{"formula": "TaS2 (P63/mmc, along c, 300 K)", "source": "measured", "resistivity [μΩ cm]": 2200}